GGA-PBE run on Na4H3Cl (Pm-3m) finished: mean clamped-ion dielectric constant = 2.922, directionally averaged long-wavelength refractive index = 1.710, optical birefringence (extraordinary minus ordinary) = 0.000
r2SCAN+D3(BJ) run on Hf₂SnS₆ (C2/m), 2D sheet, 1L finished: cleavage energy E_cl = 0.30 J/m^2
r²SCAN run on V2CN (R-3m) finished: largest local moment = 0.52 μB, magnetization = 0.00 T, abs((N_↑ − N_↓)/(N_↑ + N_↓)) at E_F = 0.0 %, energy of the lowest non-ferromagnetic order relative to the ferromagnetic state = -6 meV per magnetic atom
r²SCAN run on Tl₂CuBeF₆ (C2/c) finished: heat of formation = -2.39 eV per atom
HSE run on AgNbCl₆ (C2) finished: theoretical direct gap E_g^dir = 2.21 eV
GGA-PBEsol run on LaTcPO (P4/nmm) finished: mean atomic volume = 17.2 Å^3/atom
r2SCAN+rVV10 run on RbLiHfF₆ (F4̄3m) finished: ρ = 4.69 g/cm^3, decomposition energy (negative if stable) = 57 meV per atom, cohesive energy per atom = 5.29 eV per atom
r2SCAN+D4 run on CuC₄N₃ (P1) finished: ρ = 2.30 g/cm^3, decomposition energy (negative if stable) = 472 meV per atom
LDA run on RhCuZn₂ (P4/mmm) finished: net magnetic moment μ = 0.00 Bohr magnetons per atom
r²SCAN run on K₂NbO₃(OH) (Cm) finished: ρ = 3.55 g/cm^3, decomposition energy (negative if stable) = 9 meV per atom, cohesive energy per atom = 5.00 eV per atom
vdW-DF-cx run on rock-salt ZrN, +1.5% axial strain in the [110] direction finished: density of states within about 0.2 eV of the Fermi energy = 0.329 states/eV per atom, mean magnitude of the group velocity on the Fermi surface = 10.18 10⁵ m/s, unscreened plasma energy averaged over polarisation directions = 8.791 eV, (ρλ)_avg over directions = 6.671 10⁻¹⁶ Ω m² [lab value: ZrN (Fm-3m): plasma energy 7.66 eV (film, 295 K, Drude-Lorentz fit to published optical spectra)]
HSE (25% exact exchange in Si, 33% in Ge) defect energies with mass action run on annealed Ga-doped Ge (Ga content 10^19.91 cm⁻³, growth temperature 760 °C, hydrogen pressure during growth 10^−1 bar, annealing temperature 300 °C) (remark: an upper limit) finished: log10 of the compensating charge concentration in cm⁻³ = 12
CHGNet 0.3.0 (machine-learned potential) run on B2 LuAu (Pm-3m), -1.5% biaxial strain in the (001) plane finished: mean atomic volume = 21.9 Å^3/atom [lab value: unstrained LuAu (Pm-3m): volume 21.35 Å³/atom (diffraction)]
rev-vdW-DF2 run on TiSBr (F4̄3m) (remark: the magnetic order is undecided) finished: largest local moment = 0.34 μB, magnetization = 0.00 T, abs((N_↑ − N_↓)/(N_↑ + N_↓)) at E_F = 0.0 %, energy of the lowest non-ferromagnetic order relative to the ferromagnetic state = -5 meV per magnetic atom
LDA run on α-quartz SiO₂, at a pressure of 4 GPa finished: theoretical electronic band gap = 5.93 eV [lab value: SiO2 (hexagonal, P3121) at ambient pressure: band gap 8.9 eV (direct)]
r²SCAN run on Rb₂Zn₂AsP (P6̄m2) finished: mean atomic volume = 27.2 Å^3/atom
RPBE run on antifluorite Ir₂P, Te_P center, 1 of 8 replaced finished: density of states within about 0.4 eV of the Fermi energy = 0.303 states/eV per atom
optB88-vdW run on In₂SnPb (I4̄2d) (remark: doubtful: it includes the strain energy of another functional's geometry) finished: enthalpy of mixing ΔH_mix from the I4̄m2 end members InSn and InPb = -3.953 meV per atom
DD-r2SCANH with spin-orbit coupling run on Cs₂LiVO₄ (Cmc2₁) finished: theoretical electronic band gap = 7.52 eV [lab value: band gap 3.7 eV (orthorhombic Cmc21, powder, UV-vis-NIR diffuse reflectance)]
rev-vdW-DF2 run on CdGa₂I₂Br₆ (P3̄) finished: mean atomic volume = 35.9 Å^3/atom
r²SCAN run on RaAg₂Si₂ (I4/mmm) finished: ρ = 7.24 g/cm^3, cohesive energy per atom = 3.46 eV per atom, density of states at the Fermi energy = 0.407 per eV per atom
GGA-PBEsol run on MnPt3O6 (Cmmm) finished: ρ = 10.87 g/cm^3
HSE run on Cs₂PdP₂ (Cmcm) finished: theoretical electronic band gap = 0.00 eV
r2SCANh run on Ti7F27 (C2) finished: largest local moment = 0.71 μB, magnetization = 0.02 T
r²SCAN run on epsilon-TiH₂, +3.38% shear deformation between [001] and [110] finished: frequency of the lowest Γ-point optical mode (negative values denote imaginary frequencies) = 1065 1/cm, electron-phonon coupling constant λ = 0.228, electron MFP at 300 K = 8.732 nm
GGA-PBEsol run on rock-salt SrO (Fm3̄m) finished: Poisson's ratio (Voigt–Reuss–Hill average) = 0.237, aggregate compressional wave velocity V_P = 5.845 km/s, polycrystalline shear wave velocity = 3.432 km/s, elastic-constant Debye temperature T_D = 441.3 K [lab value: Poisson's ratio 0.21 (cubic, 293 K, polycrystal average from single-crystal data), longitudinal speed of sound 5.817 km/s (rock salt, single crystal, 298 K, Hill average from single-crystal constants, ultrasonic pulse), transverse speed of sound 3.43 km/s (rock salt, single crystal, 300 K, Hill average from single-crystal constants, ultrasonic pulse), Debye temperature 446 K (rock salt, calorimetric, from very high temperature heat capacity)]
GGA-PBE run on zinc-blende AlP, at a pressure of 3 GPa finished: mean atomic volume = 20.2 Å^3/atom
HSE run on CaFe11O16 (P-4m2) finished: ρ = 4.90 g/cm^3
r2SCAN+D4 run on LuO(OH) (R3m) finished: ρ = 7.24 g/cm^3, decomposition energy (negative if stable) = 83 meV per atom
r2SCANh run on MgTiO₂ (Cm) finished: heat of formation = -2.76 eV per atom
a calculation of effective masses (r2SCAN on HSE06's structure, without spin-orbit coupling) run on Hg4SiS6 (Cc) finished: absolute VBM offset between spin channels = 0.00 eV, r2SCAN mean effective mass m* of the heavier carrier type = 1.93 m_0
r²SCAN run on MoSiO4 (I41/a), no spin finished: heat of formation = -2.21 eV per atom